DFT results

ordered In0.25Ga1.75O3 (No. 2), H_i center
functional: DD-RSH-CAM
(+/0) CTL above the VBM: 5.38 eV
(+/0) CTL below the CBM: 0.03 eV

La2Ir4CuSb3 (No. 115)
functional: r2SCAN
modulus of elasticity in shear: 49.8 GPa
Young's modulus: 134 GPa
Poisson coefficient: 0.35
theoretical density: 11.8 g/cm³
K: 148 GPa
AU: 0.12

CoNb2S6 (P-1), at 600 K
functional: r2SCAN+rVV10
cutoff frequency for 50% of the phonon heat transport in 100 nm grains: 85 cm-1
cutoff frequency for 90% of the phonon heat transport in 100 nm grains: 204 cm-1

W2Al2S3O5 (No. 1)
functional: AM05
density of states N(E) averaged over approximately EF ± 0.4 eV: 0.339 states/eV per atom
E_mix (ref. WAlO4 and WAlS4, both P21/c): 177.6 meV atom⁻¹

Sr2PdPtSn4 (Amm2)
functional: r2SCAN
wavelength of the reflectance dip: 690 nm
reflectivity at the dip: 44 %

Ca3Ac2Si4 (No. 14)
functional: r2SCAN
volume: 28 A^3/atom

HfAl4C4 (P-3m1), temperature: 300
functional: Boltzmann equation in PET-MAD, on a structure that the potential relaxed and DFT didn't
remark: without scattering by electrons
direction-averaged lattice thermal conductivity at room temperature from the phonon BTE with a machine-learning interatomic potential: 24.13 W/m·K
lattice thermal conductivity along the most conductive direction at room temperature from the Boltzmann transport equation with a machine-learned potential: 32.45 W/m·K
κL along the lowest-κ direction at room temperature (MLIP, BTE): 7.50 W/m·K
highest-to-lowest directional ratio of lattice thermal conductivity κl at room temperature obtained by solving the BTE with a machine learning potential (MLP): 4.32
orientation-averaged phonon thermal conductivity at room temperature excluding phonon-isotope scattering (BTE with MLIP force constants): 24.34 W/m·K
κL along a at room temperature (MLIP, BTE): 32.45 W/m·K

AlGa2NAs2 (No. 44)
functional: PET-MAD-S 1.6 (machine-learned potential)
lowest optical phonon frequency at Γ (imaginary shown as negative): 74.82 cm-1

V5O12 (No. 1)
functional: r2SCAN+U
300 K effective density of valence-band states NV: 8.8e+19 cm⁻³
VB1–VB2 splitting in the spin channel of the VBM: 1.26 eV
splitting between the highest spin-up and highest spin-down valence states: 1.42 eV

NaSmGeO4 (Pnma), at 300 K
functional: r2SCAN
force from third-order IFCs as % of that from second-order IFCs at classical thermal displacements: 16
percentage contribution of four-phonon processes to the scattering of heat-carrying phonons: 5
percent of lattice heat conduction due to interband phonon tunneling: 8

YMo3B7 (Pnma)
functional: r2SCAN
volume: 10 A^3/atom
experiment: volume = 9.98 Å³/atom (diffraction)

Sr3GeO (Imma), electrons
functional: r2SCAN + SOC
remark: The undoped crystal's own electrons and holes change the coefficient by 10 μV/K or more up to 10¹⁸ per cm³ at 600 K and up to 10¹⁹ at 900 K, and the second set's often at heavier doping and lower temperature too. Those values hang on the gap, and on giving electrons and holes the same relaxation time. r2SCAN usually makes a gap too narrow. HSE06 gives these bands a gap of 0.56 eV
thermoelectric power at 900 K and a carrier density of 1e+18 cm⁻³: -61 uV/K
thermoelectric power at 900 K and a carrier density of 1e+19 cm⁻³: -280 uV/K
thermoelectric power at 900 K and a carrier density of 1e+20 cm⁻³: -168 uV/K
thermoelectric power at 900 K and a carrier density of 1e+21 cm⁻³: -69 uV/K

ErTmAg2Te4 (No. 35)
functional: r2SCAN+rVV10
remark: 4f levels left out
calculated smallest valence-to-conduction band separation at the same k-point: 1.09 eV
calculated fundamental gap including spin–orbit effects: 0.98 eV
calculated minimum direct band gap with spin-orbit coupling: 1.02 eV

Ba2MgHfS5 (No. 36)
functional: r2SCAN+rVV10
second-order elastic constant C44: 27.8 GPa
second-order elastic constant C55: 31.1 GPa
second-order elastic constant C66: 32.8 GPa

ScZrIn2 (No. 65)
functional: r2SCAN
net magnetization: 0.0 Bohr magnetons per atom

NaSr2Cd2Sb3 (Pnma)
functional: r2SCAN+rVV10
electron effective mass along the b axis: 0.13 m_0
electron effective mass along [001]: 0.53 m_0
electron effective mass me* along the a direction: 0.82 m_0